{"formula": "ScAlTiO₅", "sg": "Pnma", "xc": "PET-MAD, harmonic, at constant volume, on a structure that the potential relaxed and DFT didn't", "harmonic heat capacity at 298 K by a learned potential [J/(mol K)]": 143.2}
{"formula": "AlB2-type NbB₂", "case": "+1.6% biaxial strain parallel to (101̄0)", "xc": "PBEsol+DMFT", "electronic specific-heat coefficient γ [mJ/(mol K²)]": 2.784, "expt.": "NbB2 (P6/mmm): Sommerfeld coefficient 2.22 mJ/(mol K²) (roughly, below 10 K, by relaxation calorimetry, on a polycrystal)"}
{"formula": "Sr₂RhAl₂", "sg": "R3̄m", "xc": "r2SCAN", "E_above_hull [meV/atom]": 75, "E_coh [eV atom⁻¹]": 3.74, "N(E_F) [per eV per atom]": 0.39, "band value of the electronic specific heat coefficient [mJ/(mol K²)]": 4.60, "ρ [g/cm³]": 3.63}
{"formula": "PdAuZn", "sg": "Cm", "xc": "r2SCAN", "E_above_hull [meV/atom]": 31, "E_coh [eV atom⁻¹]": 3.37, "N(E_F) [per eV per atom]": 0.21, "band value of the electronic specific heat coefficient [mJ/(mol K²)]": 1.50, "ρ [g/cm³]": 13.34, "ΔE_f with SOC [eV atom⁻¹]": -0.381}
{"formula": "UHg₂", "sg": "P6/mmm", "xc": "r2SCAN", "E_above_hull [meV/atom]": 0.0, "E_coh [eV atom⁻¹]": 2.25, "N(E_F) [per eV per atom]": 0.47, "band value of the electronic specific heat coefficient [mJ/(mol K²)]": 3.30, "ρ [g/cm³]": 14.84, "ΔE_f with SOC [eV atom⁻¹]": -0.158, "expt.": "density 15.29 g/cm³ (hexagonal), formation enthalpy -3.9 kcal/mol"}
{"formula": "CaMn₃Al₉", "sg": "C2/m", "xc": "r2SCAN", "E_above_hull [meV/atom]": 3, "E_coh [eV atom⁻¹]": 3.66, "N(E_F) [per eV per atom]": 0.39, "band value of the electronic specific heat coefficient [mJ/(mol K²)]": 12.0, "ρ [g/cm³]": 3.57}
{"formula": "Mg₃PtAg", "sg": "Cmcm", "xc": "r2SCAN", "E_above_hull [meV/atom]": 47, "E_coh [eV atom⁻¹]": 3.22, "N(E_F) [per eV per atom]": 0.31, "band value of the electronic specific heat coefficient [mJ/(mol K²)]": 3.65, "ρ [g/cm³]": 7.11, "ΔE_f with SOC [eV atom⁻¹]": -0.464}
{"formula": "La₃Rh₂In₃Ge", "sg": "P6̄2m", "xc": "r2SCAN", "E_above_hull [meV/atom]": 107, "E_coh [eV atom⁻¹]": 4.48, "N(E_F) [per eV per atom]": 0.45, "band value of the electronic specific heat coefficient [mJ/(mol K²)]": 9.54, "ρ [g/cm³]": 7.94}
{"formula": "RhNiSi₄", "sg": "R3̄m", "xc": "PBEsol", "frequency of the lowest Γ-point optical mode (negative values denote imaginary frequencies) [1/cm]": 82.71, "orientation-averaged linear thermal expansion coefficient α_L(300 K) [ppm/K]": 8.585, "average Grüneisen parameter at 300 K": 1.674, "C_p(300 K) [J/(mol K)]": 132.48, "entropy (298.15 K) [J/(mol K)]": 144.78}
{"formula": "Ca₂ScRh₄Sb₃", "sg": "P4̄m2", "xc": "r2SCAN", "E_above_hull [meV/atom]": 50, "E_coh [eV atom⁻¹]": 4.63, "N(E_F) [per eV per atom]": 0.54, "band value of the electronic specific heat coefficient [mJ/(mol K²)]": 12.8, "ρ [g/cm³]": 7.19, "ΔE_f with SOC [eV atom⁻¹]": -0.862}
{"formula": "LaYSc2In4", "sg": "R-3m", "xc": "r2SCAN", "E_above_hull [meV/atom]": 77, "E_coh [eV atom⁻¹]": 3.74, "N(E_F) [per eV per atom]": 0.60, "band value of the electronic specific heat coefficient [mJ/(mol K²)]": 11.28, "ρ [g/cm³]": 6.29}
{"formula": "CoAgRu₆", "sg": "P2/m", "xc": "PBEsol+DMFT", "electronic specific-heat coefficient γ [mJ/(mol K²)]": 39.832}
{"formula": "TiIr₂Ni", "sg": "I4̄m2", "xc": "PBEsol+DMFT", "electronic specific-heat coefficient γ [mJ/(mol K²)]": 11.460}
{"formula": "CaNi₃Zn₂", "sg": "P6/mmm", "xc": "r2SCAN", "E_above_hull [meV/atom]": 0.0, "E_coh [eV atom⁻¹]": 3.42, "N(E_F) [per eV per atom]": 0.53, "band value of the electronic specific heat coefficient [mJ/(mol K²)]": 7.50, "ρ [g/cm³]": 6.60}
{"formula": "Ti₅Ge₂As₂", "sg": "Cmce", "xc": "r2SCAN", "E_above_hull [meV/atom]": 0.0, "E_coh [eV atom⁻¹]": 5.01, "N(E_F) [per eV per atom]": 0.33, "band value of the electronic specific heat coefficient [mJ/(mol K²)]": 7.11, "ρ [g/cm³]": 6.09}
{"formula": "CaZn12", "sg": "I4/mmm", "xc": "a learned potential, harmonic, on a structure that the potential relaxed and DFT didn't", "upper edge divided by lower edge of the lowest-frequency gap in the phonon spectrum computed with a machine-learning force field (1 without a gap)": 1, "vibrational zero-point energy calculated with a machine learning force field [meV/atom]": 23.9, "harmonic lattice entropy at 298 K from ML force field phonons [J/(mol K)]": 514}
{"formula": "VRuCoGa", "sg": "F-43m", "case": "(110) surface, 8.2 Å film", "xc": "PBEsol+DMFT", "electronic specific-heat coefficient γ [mJ/(mol K²)]": 8.488}
{"formula": "La2OSe2", "sg": "Pnma", "xc": "r2SCAN+rVV10", "C_V,m at 50 K [J/(mol K)]": 42.5, "C_V,m at 100 K [J/(mol K)]": 81.0, "C_V,m at 200 K [J/(mol K)]": 108.0, "C_V,m at 298 K [J/(mol K)]": 116.5, "C_V,m at 600 K [J/(mol K)]": 122.5, "C_V,m at 1000 K [J/(mol K)]": 124.0}
{"formula": "V₃CN₂", "sg": "Amm2", "xc": "PBEsol+DMFT", "electronic specific-heat coefficient γ [mJ/(mol K²)]": 4.602}
{"formula": "Fe3Ir4Al8", "sg": "Pm-3m", "xc": "r2SCAN", "E_above_hull [meV/atom]": 18, "E_coh [eV atom⁻¹]": 5.45, "N(E_F) [per eV per atom]": 0.34, "band value of the electronic specific heat coefficient [mJ/(mol K²)]": 11.9, "ρ [g/cm³]": 9.51, "ΔE_f with SOC [eV atom⁻¹]": -0.691}
{"formula": "SrCuP₂O₇", "sg": "P2₁/c", "xc": "r2SCAN", "C_V,m at 50 K [J/(mol K)]": 31, "C_V,m at 100 K [J/(mol K)]": 80, "C_V,m at 200 K [J/(mol K)]": 144, "C_V,m at 298 K [J/(mol K)]": 183, "C_V,m at 600 K [J/(mol K)]": 238, "C_V,m at 1000 K [J/(mol K)]": 260}
{"formula": "amorphous Hf46Al26La15Zr13 oxynitride with 34% N", "xc": "r2SCAN+rVV10", "remark": "a learned potential made the glass", "vibrational contribution to the entropy at 300 K [k_B per atom]": 2.37, "zero point energy E_ZP [meV/atom]": 70.7}
{"formula": "YSn₂", "sg": "Cmmm", "xc": "r2SCAN", "E_above_hull [meV/atom]": 25, "E_coh [eV atom⁻¹]": 4.16, "N(E_F) [per eV per atom]": 0.37, "band value of the electronic specific heat coefficient [mJ/(mol K²)]": 2.58, "ρ [g/cm³]": 6.85, "ΔE_f with SOC [eV atom⁻¹]": -0.616, "expt.": "YSn2 (Cmcm): formation enthalpy -194.5 kJ/mol (direct isoperibol calorimetry)"}
{"formula": "B33 HfNi", "sg": "Cmcm", "xc": "r2SCAN", "E_above_hull [meV/atom]": 0.0, "E_coh [eV atom⁻¹]": 6.01, "N(E_F) [per eV per atom]": 0.56, "band value of the electronic specific heat coefficient [mJ/(mol K²)]": 2.66, "ρ [g/cm³]": 12.32, "ΔE_f with SOC [eV atom⁻¹]": -0.509, "expt.": "formation enthalpy -96.7 kJ/mol (by direct synthesis calorimetry)"}